Laboratory data

Q: What cell volume V has been measured for La4Ti3O12 (R-3, hexagonal axes, Z = 3, diffraction)?
A: 702.7 Å³, or 12.33 Å³ per atom.

Q: What cell volume V has been measured for Eu2B5BrO9 (Pnn2, Z = 4, diffraction)?
A: 848.9 Å³, or 12.48 Å³ per atom.

Q: What cell volume V has been measured for TaCr2 (C15, Fd-3m, 24 atoms per cell)?
A: 335.7 Å³, or 13.99 Å³ per atom.

Task: give the experimental result for PbTiO3 (macedonite, P4mm, Z = 1).
Answer: cell volume V 63.09 Å³, or 12.62 Å³ per atom

Task: give the experimental result for Ta (body-centered cubic, Im-3m, 2 atoms per cell, 293 K).
Answer: cell volume V 36.02 Å³, or 18.01 Å³ per atom

Task: give the experimental result for Ba3ZnSb2O9 (P63/mmc, 30 atoms per cell, diffraction).
Answer: cell volume V 428.8 Å³, or 14.29 Å³ per atom

Task: give the experimental result for Tb2Al6Si4Au (R-3m, hexagonal axes, 39 atoms per cell, 293 K, diffraction).
Answer: cell volume V 764.8 Å³, or 19.61 Å³ per atom

Task: give the experimental result for C13H16Ru (P212121, 120 atoms per cell, 150 K, diffraction).
Answer: cell volume V 1068 Å³, or 8.90 Å³ per atom